Ag$_2$SbGaTe$_4$ (C2) was studied in PET-MAD-S 1.6 (machine-learned potential), where its cell volume per atom equals 34.1 Å3/atom. Within HSE06, Ag$_2$AuIn (P4/mmm) is found to have a cell volume per atom of 18.5 Å3/atom. Within r2SCAN+rVV10, C8H22I4N2Pb (P21/c) is found to have a cell volume per atom of 13.0 Å3/atom. EuNp(PO$_4$)$_2$ (P-1) was studied in r2SCAN+U, where its cell volume per atom equals 12.2 Å3/atom. TiPtSi (F-43m) was studied in r²SCAN, where its cell volume per atom equals 16.9 Å3/atom. NaAgTa$_2$N$_4$ (P1) (under 2 GPa pressure) was studied in CHGNet 0.3.0 (machine-learned potential), where its cell volume per atom equals 15.4 Å3/atom. Within MACE-MPA-0 (machine-learned potential), ordered Zr$_{0.5}$Hf$_{0.5}$Zn$_2$ (F-43m) is found to have a cell volume per atom of 16.6 Å3/atom. In$_5$Ge (P2/m) was studied in PBEsol, where its cell volume per atom equals 24.5 Å3/atom. Within r²SCAN, Ce$_3$Pa$_2$PuP$_6$ (C2/m) is found to have a cell volume per atom of 24.1 Å3/atom. Measurements on unstrained AgGaO2 (Pna21) find a volume of 13.59 Å³/atom (293 K, diffraction). alpha-AgGaO2 (R-3m) (-0.8% uniaxial strain along [0001]) was studied in CHGNet 0.3.0 (machine-learned potential), where its cell volume per atom equals 12.5 Å3/atom. Within r²SCAN, ordered CaZn$_2$In$_{1.5}$Ga$_{0.5}$ (P-4m2) is found to have a cell volume per atom of 21.6 Å3/atom. LaSc$_2$MgPt$_2$ (P-3m1) was studied in r²SCAN, where its cell volume per atom equals 22.0 Å3/atom. Ba3Sc4O9 (R-3) (+4.5% biaxial strain in the (11-20) plane) was studied in PBEsol, where its cell volume per atom equals 15.0 Å3/atom. Within r2SCAN+U, Ca2NbVO6 (P-1) is found to have a cell volume per atom of 11.7 Å3/atom. Within r²SCAN, Pd$_3$SbO$_8$ (R-3m) is found to have a cell volume per atom of 13.6 Å3/atom. Within HISS, SbRh$_3$ (Pm-3m) is found to have a cell volume per atom of 14.7 Å3/atom.